Simulation summary

r2SCAN run on BaSr2O3 [P-3m1], (10-11) surface, ending in half a plane of Ba over O finished: surface formation energy = 0.70 J/m²
r2SCAN run on Y₃RhPd₂Sn₃ [P6̄2m] finished: free-carrier plasma energy without interband screening = 3.22 eV, minimum Drude plasma frequency over polarization directions = 2.17 eV, lowest plasmon energy = 14.41 eV, solar-weighted absorptance of an optically thick sample = 50 %, visible light transmission (VLT) through a 10 nm film = 26 %, width of the energy range where the principal components of Re ε differ in sign = 0.14 eV
r2SCAN run on ScZr₂Ru₄Al [R3̄m], Ru-99 Mossbauer data finished: mean isomer shift δ with respect to metallic ruthenium = -0.21 mm/s
PET-OMAD-S (machine-learned potential) run on ordered Mg₀.₅Hg₀.₅S [P4̄m2], ε_[100] = -1%, uniaxial finished: atomic volume = 23.7 Å³/atom
r²SCAN+rVV10 with HSE06 band edges run on TiTc(110) [Pm3̄m]/InGaSb₂(100) [P4̄m2] [zincblende (110)] contact (remark: this method failed a lab check: a barrier's change between two metals on one substrate) finished: n-type Schottky barrier = -0.07 eV, p-type Schottky barrier = 0.18 eV
HSE06 run on Sc₅SbSe₅, (100) surface slab, ~12 Å thick, indexed on the ordered crystal's axes (remark: doubtful: this k-mesh is coarse for a metal) finished: workfunction = 3.78 eV
HSE06 run on half-Heusler ErAuSn, (100) slab, top layer half a plane of Au, then ErSn, from the bulk band edges (remark: 4f levels left out) finished: surface electron affinity χ = 3.69 eV
PBEsol run on ordered BeZnSe₁.₅S₀.₅ [Cm] finished: low-frequency dielectric constant = 9.0
r²SCAN+U run on MnV2O6 [P-31m] (remark: Some of its fitted couplings may be false, so none of these values can be relied on) finished: AFM–PM transition temperature T_N = 74 K, magnetic ordering temperature in the mean-field approximation = 97 K, asymptotic Curie temperature = 56 K, spin-wave bandwidth = 14 meV, maximum magnon propagation speed = 2.6 km s⁻¹, lowest spin-wave speed c_min = 1.8 km s⁻¹ [measured: MnV2O6 (C2/m): Néel temperature 20 K (for Mn, of the Mn moments, from magnetisation measurements, on a polycrystal)]
r²SCAN + SOC run on RbAlO₂ [Fd3̄m] finished: valence-band spin splitting = 0.00 meV, spin-splitting coefficient α_VB = 0.00 eV Å, spin-splitting energy ΔE (CB) = 0.00 meV, conduction-band spin-splitting coefficient α = 0.00 eV Å
r²SCAN+rVV10 run on In₂O [P3̄m1] finished: calculated density = 6.90 g cm⁻³, E_compound − E_competing phases = 287 meV per atom, cohesive energy (E_coh) = 3.49 eV per atom, total density of states (TDOS) at E_F = 0.20 per eV per atom [measured: In2O (phase not stated): density 6.99 g/cm³]
HSE06 run on Ag4HgGe2S7 [Cc], Hg on Ag's site, site 4a at 0.06 0.28 0.36 finished: transition level ε(+1/0) measured from the VBM = 1.61 eV, transition level ε(+1/0) measured down from the CBM = 0.01 eV
r2SCAN run on Ti3VMo [P21/m] finished: mean Bader charge on titanium atoms = 0.82 e, mean Bader charge on vanadium atoms = -0.62 e, mean Bader charge on molybdenum atoms = -1.85 e
r2SCAN run on SrCu2Sb2 [I4/mmm] finished: density of states at the Fermi energy = 0.35 per eV per atom
rSCAN run on PtAg₅ [P4/mmm] (remark: doubtful: it includes the strain energy of another functional's geometry) finished: formation energy = -0.01 eV per atom
PBEsol run on Ba2SeS2 [Cmc21] finished: atomic volume = 28.9 Å³/atom
vdW-DF-cx run on SnZnSe₂ [P6₃mc] finished: harmonic mean of the directional hole effective masses = 0.381 m_0
r2SCAN run on Ca5Nb3O12 [P21/c] finished: calculated density = 4.38 g cm⁻³, E_compound − E_competing phases = 25 meV per atom, cohesive energy (E_coh) = 6.38 eV per atom
r2SCAN run on CaCu5-type YCu₅ finished: ε_2 at 3 eV excluding the intraband (Drude) term = 8.5, ε_2 at 5 eV excluding the intraband (Drude) term = 5.9
r²SCAN+rVV10 run on CoZr₆Cl₁₅ [Im3̄m] finished: calculated density = 3.59 g cm⁻³, E_compound − E_competing phases = -65 meV per atom, cohesive energy (E_coh) = 4.81 eV per atom
r2SCAN run on ZrPd8Bi2 [P-1] finished: electron occupation of the 6p subshell per bismuth atom = 3.1, occupied Bi 6p band centre relative to E_F = -4.28 eV
OFR2 run on LuF₃ [P6₃/m], same cell size and shape as NpF₃ finished: calculated E_g^dir = 6.933 eV
r2SCAN run on GdPtSn [P6̄2m] finished: electric field gradient V_zz at Gd = 6.30 ×10²¹ V/m², Gd quadrupolar asymmetry parameter η_Q = 0.34, size of the Gd NMR quadrupolar coupling C_Q = 193 MHz, maximum gadolinium nuclear quadrupole resonance (NQR) frequency = 98.6 MHz, electric field gradient V_zz at Sn = 8.23 ×10²¹ V/m², Sn quadrupolar asymmetry parameter η_Q = 0.48
r2SCAN run on Y₁₁Ir₅O₂₈ [P1] finished: log-log slope of magnetic moment versus volume = 0.03, K = 179 GPa